First-principles data

formula  space group  case  functional  remark  result  experimental value
Ni2Zn3  P4/m  -  r2SCAN  -  average volume per atom 12.0 A^3/atom  -
BiAgSr  P6₃/mmc, no. 194  -  r2SCAN  -  net magnetic moment μ 0.00 Bohr magnetons per atom  -
AgLi₂Sb  F4̄3m, no. 216  -  r2SCAN+rVV10  without LO-TO splitting  highest Γ-point phonon frequency 311 cm-1  -
InAlPAs  Pmm2  -1.5% biaxial strain in the (001) plane  PBEsol  -  longest Al bond length in the first coordination shell 2.447 angstrom; relative change in the (001) interplanar spacing 1.618 %  -
cubic diamond (C)  -  +1% biaxial strain in the (001) plane  LDA  -  calculated band-gap energy 3.83 eV  unstrained C (diamond, Fd-3m): band gap 5.33 eV (298 K)
MnKSb  Cmcm, no. 63  -  r2SCANh  -  electronic band gap (r2SCANh hybrid meta-GGA) 1.69 eV; difference between the direct and fundamental band gaps (r2SCANh) 0.00 eV  -
β-cristobalite SiO₂  I4̄2d, no. 122  -  PBE  -  density ρ 2.14 g/cm3; formation energy ΔEcp relative to the most competing phases -340 meV atom⁻¹; cohesive energy Ec 6.39 eV per atom  SiO2 (amorphous, fused quartz fiber): density 2.2 g/cm³; SiO2 (phase not stated): cohesive energy 1864.9 kJ/mol (standard enthalpy of atomization)
M'-type TaYO₄  -  -  a calculation of effective masses (r2SCAN on HSE06's structure, without spin-orbit coupling)  -  lowest hole effective mass in any crystal direction 1.41 mₑ; highest hole effective mass in any crystal direction 5.62 mₑ; separation ΔE between the top valence band and the next lower band at the hole band edge 0.14 eV; smallest splitting between the lowest and next conduction bands near the conduction band minimum 0.12 eV; minimum splitting between the top two valence bands near the VBM 0.08 eV; energy of the lowest opposite-spin conduction state above the conduction band minimum 0.00 eV  -
elpasolite ScNaK₂F₆  -  -  r2SCAN, of the electrons alone, at long wavelengths  -  refractive index 1.425; birefringence δ 0.000  -
Sr₇P₂N₈  Cmce, no. 64  -  r2SCAN  -  density ρ 4.44 g/cm3; formation energy ΔEcp relative to the most competing phases 107 meV atom⁻¹; cohesive energy Ec 4.33 eV per atom; D(EF) 0.15 per eV per atom  -
CuIr₂W  P4/mmm, no. 123  on the lattice of WIr2Al  PBE  -  DOS near EF (about ±0.2 eV) 0.765 states/eV per atom; mean Fermi velocity ⟨vF⟩ 5.411 10⁵ m/s  -
BaV₂O₆H  P1, no. 1  -  r2SCAN+U  -  calculated band-gap energy 1.84 eV  -
SbAsO₄  P2₁/m, no. 11  isolated sheet, 1 layer  rev-vdW-DF2  -  energy of cleavage 0.45 J/m2  -
Ba₃SiO  Pnma, no. 62  temperature: 300  Boltzmann equation in r2SCAN+rVV10  -  lattice thermal conductivity (κxx + κyy + κzz)/3 at 300 K (r2SCAN, BTE) 1.47 W/mK; smallest eigenvalue of the κL tensor at 300 K (r2SCAN-BTE) 1.42 W/mK; ratio of maximum to minimum directional lattice thermal conductivity at 300 K from the Boltzmann transport equation with the r2SCAN functional 1.07  thermal conductivity 1 W/(m K) (polycrystal, 87% dense, 300 K, less the electrons' part, laser flash)
orthorhombic IrSi  -  -  PBEsol  -  ΔHf -0.73 eV per atom  formation enthalpy -134 kJ/mol (298 K)
AlLuCaO₄  P4/nmm, no. 129  -  r2SCAN  -  average volume per atom 11.6 A^3/atom  -
Ga₂PtI₈  C2/m, no. 12  -  r2SCAN+rVV10  -  density ρ 5.21 g/cm3; formation energy ΔEcp relative to the most competing phases 12 meV atom⁻¹; cohesive energy Ec 2.60 eV per atom  -
wurtzite AlN  P6₃mc, no. 186  -2.25% uniaxial strain along [11-20], other dimensions held  MEAM (force field)  -  ΔE vs. the undeformed cell 5.720 meV atom⁻¹; axial stress under uniaxial loading (tensile positive) -8.066 GPa  -
TaNbVC2  R3m  -  MS2  -  DOS near EF (about ±0.2 eV) 0.369 states/eV per atom  -
NbAlO₄  I4₁md, no. 109  -  DD-r2SCANH with spin-orbit coupling  -  calculated band-gap energy 4.42 eV  -
GaAl3Sb4  Amm2  -  PET-OMat-S (machine-learned potential)  -  elastic Debye temperature θD 271.4 K  -
MnRb₂S₂  Ibam, no. 72  -  HSE06  -  calculated band-gap energy 3.46 eV  -
CdSnPBi  R3m, no. 160  on the lattice of CdSnPSb  PET-OMat-S (machine-learned potential)  -  lowest ω_opt(Γ) (< 0 if imaginary) 37.06 cm-1  -
NbKO₂  P6₃/mmc, no. 194  -  r2SCAN+rVV10  -  density ρ 5.45 g/cm3; formation energy ΔEcp relative to the most competing phases -22 meV atom⁻¹; cohesive energy Ec 5.74 eV per atom  -